DFT results

rock-salt TiN (Fm-3m), -2.4% uniaxial strain along [110] by PBE -> wavenumber of the lowest-lying optical phonon at the Brillouin zone centre (negative if imaginary) 495.9 cm-1
Te₃Cl₂ (P2/c) by r2SCAN+D4 -> density 4.28 g cm⁻³, decomposition energy (negative if stable) 45 meV atom⁻¹; vs experiment: Te3Cl2 (P21/c): density 4.98 g/cm³ (single crystal, X-ray)
HfZr₂TiN₄ (I4̄m2) by SevenNet-l3i5 (machine-learned potential) -> wavenumber of the lowest-lying optical phonon at the Brillouin zone centre (negative if imaginary) 140.1 cm-1
inverse trirutile Cr₂WO₆ (P4₂/mnm) by r2SCAN+U -> V/N 10 Å³ per atom; vs experiment: volume 10.28 Å³/atom (diffraction)
U₃BC₃ (P4/mmm) by r2SCAN -> density 12.75 g cm⁻³, cohesive energy 6.84 eV/atom, DOS at the Fermi level 0.86 per eV per atom
TaNiSi (P6̄2m) by r2SCAN -> density 11.12 g cm⁻³, cohesive energy 6.37 eV/atom, DOS at the Fermi level 0.72 per eV per atom
Hf₄PdAg (P4/mmm) by PBEsol with the coupling to phonons -> electronic specific heat coefficient γ 10.60 mJ/(mol K²)
B2 RuAl (Pm3̄m), uniaxially strained by +1.6% along [110], zero transverse strain by PW91 -> DOS near EF (about ±0.2 eV) 0.790 states/eV per atom, mean magnitude of the group velocity on the Fermi surface 5.549 10⁵ m/s
K₂MgCoF₆ (Fm3̄m) by r2SCAN+U -> largest atom-resolved magnetic moment 2.65 Bohr magnetons, μ_0M_s 0.00 T, energy of the lowest non-ferromagnetic order relative to the ferromagnetic state -1 meV per magnetic atom
GaN: GaN with 1 C, 1 Mg and 1 H added, and 1 Ga and 1 N removed, in charge state −1, structure 44299a by PBEsol -> energy change from the start -0.40 eV
orthorhombic Sb₂S₃ by HSE06 -> calculated Eg (direct) 2.04 eV, calculated SOC-corrected band gap 1.84 eV; vs experiment: smallest direct gap 1.72 eV (single crystal, direct, optical absorption), band gap 1.72 eV (orthorhombic, 298 K, direct)
MnRhAs (Pnma), transition: Curie by PBE -> ΔE (magnetically ordered → spin-disordered) 117 meV per spin, ratio of spin-disordered to spin-ordered local moment magnitude 102 %, pressure change ΔP induced by magnetic disorder 1.4 GPa